Simulation summary

We ran r²SCAN on V2Rh9Al in P4/mmm and found that its reflectivity for light of wavelength 450 nm is 73 %, its reflectivity for light of wavelength 550 nm is 76 %, its reflectivity for light of wavelength 633 nm is 74 % and its reflectivity for light of wavelength 650 nm is 73 %.
When ruthenium(0001) on a molybdenum mononitride (10−11) substrate is calculated with r2SCAN+rVV10, the ideal work of separation is 3.98 J/m^2, the adhesion energy W_ad (capped at twice the metal's surface energy) is 3.98 J/m^2, the contact angle is 77 deg and the interlayer distance at the interface is 1.73 angstrom.
We ran r2SCAN with HSE06's shift on non-crystalline As31Te69 (remark: a learned potential made the glass) and found that its RI at 1550 nm is 4.605.
When Ti4W2Ga3C3 in C2/c, no. 15 is calculated with r²SCAN, the number of electrons in occupied 3d states per Ti atom is 2.9, the centre of gravity of the occupied Ti 3d states with respect to the Fermi energy is -2.75 eV, the number of electrons in occupied 5d states per W atom is 4.9, the centre of gravity of the occupied W 5d states with respect to the Fermi energy is -3.70 eV, the number of electrons in occupied 4s states per Ga atom is 1.2 and the centre of gravity of the occupied Ga 4s states with respect to the Fermi energy is -6.55 eV.
When Y2Cu3 in Cmcm, no. 63 is calculated with r²SCAN, the elastic modulus c44 is 18.1 GPa, the elastic modulus c55 is 20.3 GPa and the elastic modulus c66 is 13.8 GPa.
When La6IrGa2 in Amm2, no. 38 is calculated with r²SCAN, the EFG tensor eigenvalue V_zz for Ga is -0.91 ×10²¹ V/m², the η of the EFG at Ga is 0.66, the absolute value of the nuclear quadrupole coupling constant of gallium is 3.78 MHz and the highest nuclear quadrupole resonance frequency of gallium is 2.02 MHz.
We ran r²SCAN on HfCuGe2 in P4/nmm and found that its ρ_calc is 9.99 g/cm3, its signed distance to the hull of all other phases (positive above) is -5 meV per atom, its atomization energy per atom is 4.94 eV atom⁻¹ and its N(E_F) is 0.36 per eV per atom.
When SiS2 (silicon disulfide) in P3_221, no. 154 (at 3 GPa) is calculated with HISS, the theoretical E_g (direct) is 3.992 eV.
We ran HSE06 + SOC on electron carriers in CsBeF3 in Pnma, no. 62 and found that its highest power factor normalised by the relaxation time at 300 K is 3.0 ×10¹⁰ W/(m K² s), its highest power factor normalised by the relaxation time at 600 K is 8.8 ×10¹⁰ W/(m K² s) and its highest power factor normalised by the relaxation time at 900 K is 16 ×10¹⁰ W/(m K² s).
When Co2Mg3 in P-3m1 is calculated with PBEsol, the theoretical band-gap energy is 0.00 eV.
We ran r²SCAN on InHfF5 in Imm2, no. 44 (on the lattice of InTiF5) and found that its average distance from each atom to its closest neighbor is 2.049 angstrom and its mean distance between the hafnium site and the 6 closest atoms is 1.967 angstrom.
We ran r2SCAN+rVV10 on Sr5As2OSe in Cmc2_1, no. 36 (at 300 K) and found that its median phonon MFP for thermal transport is 11 nm, its thermal-conductivity-weighted median phonon group velocity is 1.8 km s⁻¹ and its median phonon scattering time for heat-carrying modes is 6.0 ps.
We ran vdW-DF2 on Y4Sc2WO12 in P1, no. 1 and found that its theoretical band-gap energy is 3.04 eV.
We ran r²SCAN on ScZrCoRu in P4mm and found that its number of electrons in occupied 4d states per Ru atom is 7.5 and its centre of gravity of the occupied Ru 4d states with respect to the Fermi energy is -2.34 eV.
We ran r2SCAN+D4 on moissanite-6H (silicon carbide) (-1% biaxial strain in the (10-10) plane) and found that its V/N is 10.1 Å³ per atom. Measurements on unstrained SiC (6-layer polytype, P63mc) find a volume of 10.36 Å³/atom (diffraction).
We ran r²SCAN on Sr2(PO4)I in P2_1/c, no. 14 and found that its elastic modulus c11 is 37.0 GPa, its elastic modulus c12 is 12.1 GPa, its elastic modulus c13 is 21.8 GPa, its elastic modulus c22 is 94.6 GPa, its elastic modulus c23 is 35.0 GPa and its elastic modulus c33 is 60.2 GPa.
We ran r²SCAN on antimony-121 Mössbauer spectra of Sc2Rh5Sb in Pbam, no. 55 and found that its Sb Mössbauer shift δ (w.r.t. InSb) is 3.21 mm/s, its signed quadrupole coupling constant (QCC) of Sb is 2.82 mm/s, its EFG tensor eigenvalue V_zz for Sb is -6.43 ×10²¹ V/m² and its η of the EFG at Sb is 0.85.
When orthorhombic-I zirconia is calculated with HSE06, the theoretical minimum direct energy gap is 5.52 eV and the theoretical electronic band gap E_g with SOC included is 5.38 eV. In the lab, ZrO2 (monoclinic, P21/c) shows a smallest direct gap of 5.3 eV (electron energy loss spectroscopy). In the lab, ZrO2 (phase not stated) shows a band gap of 5.8 eV.
When TiSe5 in Cmcm, no. 63 is calculated with r2SCAN+rVV10, the interlayer sliding barrier is 3.42 meV/Å² and the sliding barrier ΔE_slide (larger value if there are two inequivalent gaps) is 3.42 meV/Å².
When a neutral missing Ga atom in L21 HfCo2Ga (32-atom cell) is calculated with PBEsol, the near-Fermi-level density of states (DOS, window half-width ≈ 0.4 eV) is 0.619 states/eV per atom, the spin polarization near E_F is 23.57 %, the cell spin magnetic moment is 4.518 μB and the maximum local spin moment is 0.363 μB.
When HfZr3Zn8 in P3m1 is calculated with r²SCAN (remark: metallic, and in good metals electrons carry most of the heat), the B/G is 1.61, the longitudinal wave speed c_L is 5.08 km s⁻¹, the sound velocity v_T (shear mode) is 2.96 km s⁻¹, the mean sound velocity v_m is 3.28 km s⁻¹, the characteristic Debye temperature Θ is 384 K and the minimum lattice thermal conductivity is 0.95 W/mK.
When Sc6Bi5Te in C2/m, no. 12 is calculated with r2SCAN+rVV10, the V/N is 26.5 Å³ per atom.
We ran r²SCAN on Y2Pt3Al5 in Cmc2_1, no. 36 and found that its formation energy per atom is -1.09 eV atom⁻¹.
We ran r²SCAN on ordered CdSn0.5Si0.5P2 in I-4, no. 82 and found that its u_rms of Cd along c at 298 K is 0.117 angstrom, its root-mean-square displacement of cadmium perpendicular to the c axis at 298 K is 0.112 angstrom, its u_rms of Sn along c at 298 K is 0.088 angstrom, its root-mean-square displacement of tin perpendicular to the c axis at 298 K is 0.091 angstrom, its u_rms of Si along c at 298 K is 0.084 angstrom and its root-mean-square displacement of silicon perpendicular to the c axis at 298 K is 0.086 angstrom.
We ran r²SCAN on AgCO3 in C2/c, no. 15 (at 300 K) and found that its κ_ph is 3.6 W/mK, its κ_lat without phonon-isotope scattering is 3.6 W/mK and its volumetric heat capacity at constant volume is 2.32 MJ/(m³ K).
We ran r²SCAN on ordered Ga0.25Al0.75N in Pm, no. 6 (at 600 K) and found that its κ_ph is 57 W/mK, its κ_lat without phonon-isotope scattering is 57 W/mK, its lattice thermal conductivity of a polycrystal with 100 nm grains is 26 W/mK, its lattice thermal diffusivity is 17 mm²/s, its volumetric heat capacity at constant volume is 3.40 MJ/(m³ K) and its anharmonic phonon linewidth as a percentage of phonon frequency (weighted by heat capacity) is 0.62.
We ran r²SCAN on Nb2Mn3Fe in C2, no. 5 and found that its density of states at the Fermi energy is 0.85 per eV per atom.
We ran r²SCAN on Hf2Ni6Pt in C2/m, no. 12 and found that its Hf 5d contribution to N(E_F) in states per eV per Hf atom is 0.52, its Ni 3d contribution to N(E_F) in states per eV per Ni atom is 0.77 and its Pt 5d contribution to N(E_F) in states per eV per Pt atom is 0.34.
When Pd3AgHg3 in C2/m, no. 12 is calculated with BEEF-vdW, the formation energy per atom is -0.05 eV atom⁻¹.
When C14 ScOs2 is calculated with r²SCAN, the CIELAB lightness is 83, the a* is -1, the yellowness (b*) is 4 and the chroma in the CIE L*a*b* colour space is 4.
We ran r²SCAN on SrMgF4 (strontium magnesium fluoride) in I4_1/a, no. 88 and found that its average atomic basin volume of strontium from Bader analysis is 15.9 Å3, its average atomic basin volume of magnesium from Bader analysis is 5.0 Å3 and its average atomic basin volume of fluorine from Bader analysis is 16.0 Å3.
We ran r²SCAN on Zr3Pd2Al in P4/mmm and found that its unscreened Drude plasma energy is 4.54 eV, its unscreened plasma energy (minimum over polarisation directions) is 4.45 eV, its position of the lowest plasmon resonance is 13.12 eV, its plasmonic figure of merit −ε′/ε″ at 633 nm is 0.26, its solar absorptance of an opaque sample is 39 % and its light transmittance τ_v of a 10 nm layer is 28 %.